DFT results

With r²SCAN, we obtain for monoclinic CaBiF₅ (C2/c, #15) a hole mass (at 5° from the normal to the bc plane) of 1.2 m_e, a hole mass (at 5° from c) of 1.4 m_e and a hole mass (along b) of 1.6 m_e. Calculations on ZnGeAs₂(110) (I4̄2d) covered by SiGe(110) (F4̄3m) with r2SCAN+rVV10 (remark: not checked against measurements) yield a valence offset (film less substrate) of 0.18 eV and a conduction offset (film less substrate) of 0.27 eV. Calculations on orthorhombic Gd₃NbO₄S₃ (Pna2₁, #33) with r²SCAN yield an electron mass (along b) of 16 m_e, an electron mass (along c) of 17 m_e and an electron mass (along a) of 18 m_e. Calculations on amorphous Sn58Ga30W12 oxide with r2SCAN+rVV10 (remark: a learned potential made the glass) yield a density of 6.38 g/cm³. With r²SCAN, we obtain for BaMg2Sn2 (P4/nmm) a unscreened plasma energy of free electrons of 4.18 eV, a least unscreened plasma energy over polarisations of 0.51 eV, a lowest plasmon of 11.14 eV, a sunlight absorbed by an opaque piece of 49 %, a daylight through a 10 nm film of 22 % and a width of hyperbolic range of 0.83 eV. Calculations on SrTiN₂(001) (P4/nmm) covered by FeAs₂(010) (Pnnm) with r2SCAN+rVV10 with HSE06 band edges yield a valence offset (film less substrate) of -0.54 eV and a conduction offset (film less substrate) of -1.13 eV. Calculations on orthorhombic Ba₄Nb₁₄O₂₃ (Cmmm, #65) with r²SCAN yield an elastic constant (C44) of 105 GPa, an elastic constant (C55) of 87.2 GPa and an elastic constant (C66) of 64.5 GPa. Calculations on neutral Vac(Ge) in orthorhombic CaNiGe₂ (Cmcm, #63) (Ge-rich growth conditions, 4c site at fractional coordinates (0, 0.75, 0.25)) with r²SCAN yield a unrelaxed formation energy of 1.70 eV and a change of net moment of 0.0 μB. With r²SCAN, we obtain for hexagonal Sc₄SnC₂S (P6̄m2, #187) a daylight through a 10 nm film of 36 %, a width of hyperbolic range of 0.42 eV and a mean interband ε2 from 800 to 2500 nm of 6.6. Calculations on the Zr₅Ge₃(0001) (P6₃/mcm)/KSmS₂(0001) (R3̄m) contact with r2SCAN+rVV10 with HSE06 band edges (remark: this method failed a lab check: a barrier's change between two metals on one substrate; 4f levels left out) yield an electron barrier of 1.16 eV and a hole barrier of 1.93 eV. Calculations on the Ti₃Cu₄/SiGe(001) metal-semiconductor junction with r²SCAN yield an interface energy of -0.36 J/m². Calculations on tetragonal Hf₂Pt₃ (I4/mmm, #139) with PET-OMat-S (machine-learned potential) (remark: without LO-TO splitting) yield a top optical phonon of 163 cm-1. With r2SCAN + spin-orbit coupling, we obtain for monoclinic C₄H₆HgN₈S₂ (P2₁/c, #14) a valence spin splitting of 0.00 meV, a valence spin splitting coefficient α of 0.00 eV Å, a conduction spin splitting of 0.00 meV and a conduction spin splitting coefficient α of 0.00 eV Å. With r2SCAN+rVV10, we obtain for a-Si₀.₅₉Al₀.₃₁Ca₀.₁Ox (remark: a learned potential made the glass) a mean Born charge (Al) of 2.66 e, a mean Born charge (Ca) of 2.33 e, a mean Born charge (O) of -1.65 e and a mean Born charge (Si) of 3.10 e. With BLYP, we obtain for trigonal Pb₄Zn₄Se₇Te (P3m1, #156) a mean electron mass of 1.20 m_e. With r2SCAN+rVV10, we obtain for triclinic C₆H₁₄ClEuN₁₀O₇ (P1̄, #2) a net moment of 0.00 μB/atom. Calculations on La2Sn2O7 (Fd-3m) with r²SCAN yield a mean linear thermal expansion (100 K) of 3.3 ppm/K, a mean linear thermal expansion (200 K) of 5.8 ppm/K, a mean linear thermal expansion (300 K) of 7.0 ppm/K, a mean linear thermal expansion (400 K) of 7.7 ppm/K, a mean linear thermal expansion (500 K) of 8.0 ppm/K and a mean linear thermal expansion (700 K) of 8.3 ppm/K. Calculations on tetragonal PuCoBC (P4/nmm, #129) with r²SCAN yield a field gradient Vzz (Co) of 7.10 ×10²¹ V/m², a field gradient's asymmetry (Co) of 0.00, a quadrupole coupling size (Co) of 72.1 MHz, a highest NQR line (Co) of 15.5 MHz, a field gradient Vzz (B) of -0.87 ×10²¹ V/m² and a field gradient's asymmetry (B) of 0.02. With r2SCAN+rVV10, we obtain for triclinic C₂₀H₁₂F₆O₄ (P1̄, #2) an electrons per atom (filled shells, F 2p) of 5.2 and a band centre from the valence band top (filled shells, F 2p) of -5.75 eV. Calculations on monoclinic Sn₃GeS₄ (Pm, #6) with r2SCAN+rVV10 yield an energy of formation of -0.45 eV/atom. With r²SCAN, we obtain for monoclinic CuGaTeS (Cc, #9) an elastic constant (C46) of -0.6 GPa. Calculations on Sb(Sn) in tetragonal SrSnO₃ with r2SCAN with HSE06 band edges yield a transition level above valence band (+1/0) of 3.46 eV and a transition level below conduction band (+1/0) of 0.01 eV. Calculations on K2SbO2(PO4) (Pnma) with r²SCAN yield a bulk over shear modulus of 3.17, a longitudinal sound speed of 4.28 km/s, a transverse sound speed of 2.02 km/s, a mean sound speed of 2.27 km/s, a Debye temperature of 272 K and a minimum lattice thermal conductivity of 0.75 W/(m K). Calculations on Mg3Pt2 (P-3m1) with r²SCAN yield a states at Fermi level with spin-orbit coupling of 0.40 per eV per atom and a cohesive energy with spin-orbit coupling of 3.80 eV/atom. With GGA-PBEsol, we obtain for orthorhombic TiWCoCu (Pmmm, #47) (+1% axial strain in the [001] direction) a lowest optical phonon at the zone centre (negative if imaginary) of 134.9 cm⁻¹. With RPBE, we obtain for rutile TiO2 (P42/mnm) an isotropic shear modulus of 106 GPa, an isotropic Young's modulus of 268 GPa, an isotropic Poisson's ratio of 0.265, an elastic constant C11 of 238 GPa, an elastic constant C12 of 144 GPa and an elastic constant C13 of 136 GPa. As measured, it has a shear modulus of 108.1 GPa (rutile, isotropic polycrystalline average), a Young's modulus of 283 GPa (rutile, ceramic), a Poisson's ratio of 0.27 (rutile), a C11 of 273 GPa (rutile, single crystal, 293 K), a C12 of 177 GPa (rutile, 298 K) and a C13 of 146 GPa (rutile, 298 K). Calculations on Liᵢ in orthorhombic Li₂PdO₂ (Immm, #71) with r2SCAN with HSE06 band edges (remark: further charges may be stable) yield a zero phonon line (hole capture at charge 0) of 2.16 eV, a relaxation energy (hole capture at charge 0) of 0.81 eV, a mean phonon energy (hole capture at charge 0) of 63 meV, a lower bound on the Huang Rhys factor (hole capture at charge 0) of 12.9, a classical barrier to nonradiative capture (hole capture at charge 0) of 0.57 eV and an emission peak if radiative (hole capture at charge 0) of 1.35 eV. With ensemble Monte Carlo (on r2SCAN's valleys corrected by HSE06), we obtain for orthorhombic GeS₂ (Cmc2₁, #36) (bands: hse06, direction: fastest, kelvin: 300, field: 100, length: 50) (remark: with couplings borrowed from higher states) a maximum drift velocity of electrons of 1.39 10⁷ cm/s, a field at which electrons reach 90% of their maximum velocity of 85 kV/cm, a fall of the electrons' velocity between the field of its maximum and twice that field of 11 %, a drift velocity of electrons at 100 kV/cm of 1.33 10⁷ cm/s, a mean energy of electrons at 100 kV/cm of 0.118 eV and a mean velocity of electrons over their first 50 nm at 100 kV/cm of 1.34 10⁷ cm/s. With r²SCAN, we obtain for ZnMoO4 (I-4) a calculated least direct gap of 4.86 eV. Measurements on ZnMoO4 (P2/c) find a band gap of 3.17 eV (powder, diffuse reflectance). Calculations on rhombohedral Rh₃Bi₂S₂ (R3̄m, #166) with r²SCAN yield a plasma frequency of 2.98 eV, a rms Fermi velocity of 3.82 ×10⁵ m/s, a resistivity times mean free path of 25.0 ×10⁻¹⁶ Ω m², a lowest plasma frequency of 2.86 eV, a highest plasma frequency of 3.21 eV and a resistivity times mean free path along best axis of 23.7 ×10⁻¹⁶ Ω m². Calculations on rhombohedral CaSnSe₃ (R3̄, #148) (temperature: 300 K) with r2SCAN+rVV10 yield a cubic forces at classical thermal displacements percent of harmonic of 20, a four phonon percent of heat carrying phonons scattering of 5 and a tunnelling percent of conductivity of 10. Calculations on a vertical MoSTe/W₀.₇₅Mo₀.₂₅Te₂ heterostructure of monolayers with r2SCAN+rVV10 yield a binding energy of 17.5 meV/Å², a spacing of 3.94 Å and an interface dipole of -0.0337 eV.